{"compound": "IrCuAl", "space_group": "Pmmm, no. 47", "method": "PBE", "remark": "doubtful: it includes the strain energy of another functional's geometry", "heat of formation [eV atom⁻¹]": 0.2}
{"compound": "Cu2O, doped with 10^15.1 cm⁻³ Li, grown at 630 °C with anion share 1", "method": "r²SCAN", "compensating charge density (log10 of the value in cm⁻³)": 14.02}
{"compound": "CsGaAs", "space_group": "P-6m2, no. 187", "method": "r²SCAN, for the best-conducting or the mean polarisation", "lowest plasmon energy (best-conducting or mean polarization) [eV]": 1.54}
{"compound": "SnPtS4", "space_group": "P2/m, no. 10", "system": "atomically thin sheet, 1 layer", "method": "rev-vdW-DF2", "cleavage energy E_cl [J/m^2]": 0.4}
{"compound": "FeOs2O6", "space_group": "C2/m, no. 12", "method": "r²SCAN+U", "shear modulus [GPa]": 121.5}
{"compound": "MgGeAs2", "space_group": "I-42d", "method": "r2SCAN", "m_e* [m_0]": 0.12}
{"compound": "KZnScTe3", "space_group": "Cmcm, no. 63", "method": "HSE06", "theoretical smallest direct band-gap energy E_g,dir [eV]": 1.77}
{"compound": "TaNbS4", "space_group": "P-6m2", "method": "r²SCAN+rVV10", "density [g/cm3]": 5.70, "electronic DOS g(E_F) [per eV per atom]": 0.50}
{"compound": "ScCu2P2", "space_group": "P-3m1, no. 164", "system": "(01-11)-oriented surface", "method": "RPBE", "RPBE ΔE_ads(*H) [eV]": 0.00, "RPBE adsorption energy of CH3 [eV]": 0.79, "DFT-RPBE adsorption energy of atomic hydrogen minus that of CH3 [eV]": -0.79}
{"compound": "YTi2S4I", "space_group": "P4/mmm, no. 123", "system": "(101)-oriented surface, 4.1 Å film", "method": "PBEsol", "surface energy σ [J/m^2]": 0.3}
{"compound": "Rb4Ag2CdTe4", "space_group": "Amm2", "method": "r²SCAN+rVV10", "heat of formation [eV atom⁻¹]": -0.8}
{"compound": "MnNiAs2", "space_group": "P-3m1, no. 164", "system": "-3.6% biaxial strain in the (0001) plane, other dimensions held", "method": "optB88-vdW", "remark": "not the ground state", "density of states within about 0.2 eV of the Fermi energy [states/eV per atom]": 0.529, "avg. Fermi velocity v_F [10⁵ m/s]": 4.651, "spin polarization P close to the Fermi level [%]": -19.83, "largest on-site spin moment [μ_B]": 2.146}
{"compound": "Ti2HfCN2", "space_group": "I4/mmm, no. 139", "method": "PBEsol", "remark": "without LO-TO splitting", "highest Γ-point phonon frequency [cm⁻¹]": 653}
{"compound": "Y2H3", "space_group": "P4_2/mcm, no. 132", "method": "r²SCAN with the coupling to phonons", "r2SCAN Sommerfeld coefficient [mJ/(mol K²)]": 5.26}
{"compound": "HfGeTe4", "space_group": "Cmc2_1, no. 36", "system": "(110)-oriented surface, 3.8 Å film", "method": "PBEsol", "surface EA [eV]": 3.9}
{"compound": "vacancy-ordered double perovskite Cs2PtBr6", "method": "PBEsol", "lowest zone-center optical phonon frequency (negative if imaginary) [cm⁻¹]": 41.72, "lattice thermal conductivity (κ_xx + κ_yy + κ_zz)/3 at 300 K [W m-1 K-1]": 0.320, "direction-averaged lattice contribution to the thermal conductivity at 300 K with every element isotopically pure [W m-1 K-1]": 0.320}
{"compound": "GaO", "space_group": "Imm2, no. 44", "method": "r2SCAN", "theoretical VBM–CBM gap [eV]": 2.1}
{"compound": "ThNi2Pt3", "space_group": "P6/mmm, no. 191", "method": "r2SCAN", "heat of formation [eV atom⁻¹]": -0.7}
{"compound": "cubanite (CuFe2S3)", "space_group": "Pnma", "lab value": "density = 4.11 g/cm³ (cubanite)", "method": "r2SCAN", "density [g/cm3]": 4.09, "energy relative to the most stable decomposition products [meV per atom]": -17, "cohesive energy [eV atom⁻¹]": 4.24}
{"compound": "RbInMo2O8", "space_group": "R-3, no. 148", "method": "r2SCAN", "pressure coefficient dν/dP of the highest optical mode at Γ [cm⁻¹ per GPa]": 3.77, "mode Grüneisen parameter of the highest-frequency zone-center phonon": 0.05, "pressure derivative of the highest Raman-active phonon frequency [cm⁻¹ per GPa]": 3.77, "smallest zone-centre mode Grüneisen parameter γ_i (ω > 50 cm⁻¹)": -0.08, "hydrostatic bulk modulus [GPa]": 14, "highest zone-centre vibrational wavenumber excluding the longitudinal-optical (LO) shift [cm⁻¹]": 961}
{"compound": "KBe4AsSe3", "space_group": "Amm2", "method": "PET-OMat, harmonic (on a structure that the potential relaxed and DFT didn't)", "wavenumber of the lowest-lying q = 0 optical phonon computed with an ML potential (negative for an unstable mode) [cm⁻¹]": 62, "ML-potential frequency of the top Gamma-point phonon excluding the LO shift [cm⁻¹]": 599, "MLIP-predicted frequency of the softest cell-doubling mode (negative for an unstable mode) [cm⁻¹]": 19, "largest imaginary phonon frequency from a machine-learning potential (given as negative, 0 if none) [cm⁻¹]": 0, "maximum phonon frequency (machine-learning potential) [cm⁻¹]": 602, "mean phonon frequency ⟨ω⟩ (MLIP) [cm⁻¹]": 266}
{"compound": "BaScCu2P2", "space_group": "P-3m1, no. 164", "method": "r2SCAN", "volume [Å^3/atom]": 19}
{"compound": "CsCl-type RuSi", "space_group": "Pm-3m", "method": "PBEsol", "largest normal-mode wavenumber at the simulation cell's Brillouin-zone center [cm⁻¹]": 326.0, "isotropic Poisson ratio (VRH)": 0.313, "speed of sound (longitudinal, polycrystalline) [km s⁻¹]": 7.062, "polycrystalline transverse sound velocity [km s⁻¹]": 3.686, "Θ_D (elastic) [K]": 531.4}
{"compound": "LiSbS2", "space_group": "Pnma, no. 62", "method": "r2SCAN", "heat of formation [eV atom⁻¹]": -0.8}
{"compound": "BaSrTi2O6", "space_group": "R3m, no. 160", "system": "-2% biaxial strain in the (0001) plane", "method": "PBEsol", "perpendicular strain ε_⊥ along the (0001) normal [%]": 0.968}
{"compound": "WMoO4", "space_group": "P-6m2, no. 187", "method": "LDA (VWN)", "m_e* [m_0]": 0.64}
{"compound": "SmMo2Si2C", "space_group": "P4/mmm, no. 123", "method": "r2SCAN", "remark": "4f moments left out", "net magnetization [μ_B/atom]": 0.0}
{"compound": "NaBiTe2", "space_group": "R-3m, no. 166", "method": "PBEsol", "fraction of the positive expansion contribution compensated by NTE modes (mode Grüneisen parameter γ_i < 0) at 300 K, calculated with PBEsol [%]": 5}
{"compound": "IrCu", "space_group": "P-6m2, no. 187", "method": "r2SCAN", "remark": "without LO-TO splitting", "highest Γ-point phonon frequency [cm⁻¹]": 243}
{"compound": "NaTi2CO2", "space_group": "P-3m1, no. 164", "method": "r²SCAN+rVV10", "lowest principal plasma energy [eV]": 0.51, "α_sol (flat surface) [%]": 58, "plasmonic figure of merit −ε′/ε″ at 633 nm": 0.00, "reflectance R at λ = 633 nm [%]": 40}
{"compound": "orthorhombic KNbO3", "lab value": "formation enthalpy = -1336 kJ/mol (orthorhombic perovskite, powder, 298 K, oxide melt solution calorimetry with thermochemical cycle)", "method": "r2SCAN", "heat of formation [eV atom⁻¹]": -2.8}
{"compound": "NiSi3P4", "space_group": "I-42m, no. 121", "method": "a learned potential, quasi-harmonic to first order, on a structure that the potential relaxed and DFT didn't", "orientationally averaged coefficient of linear thermal expansion α at 300 K from a machine-learned interatomic potential [ppm/K]": 3.9, "linear thermal expansivity α averaged over 300–1000 K with a machine-learned force field [ppm/K]": 5.1, "mean Grüneisen constant at 300 K using a machine-learned force field": 0.72, "(∂P/∂T)_V at 300 K from a machine-learned interatomic potential [MPa/K]": 1.38, "linear thermal expansion coefficient along the a axis at 300 K from a machine-learning potential [ppm/K]": 4.0, "linear thermal expansivity parallel to b at T = 300 K (machine-learned force field) [ppm/K]": 4.0}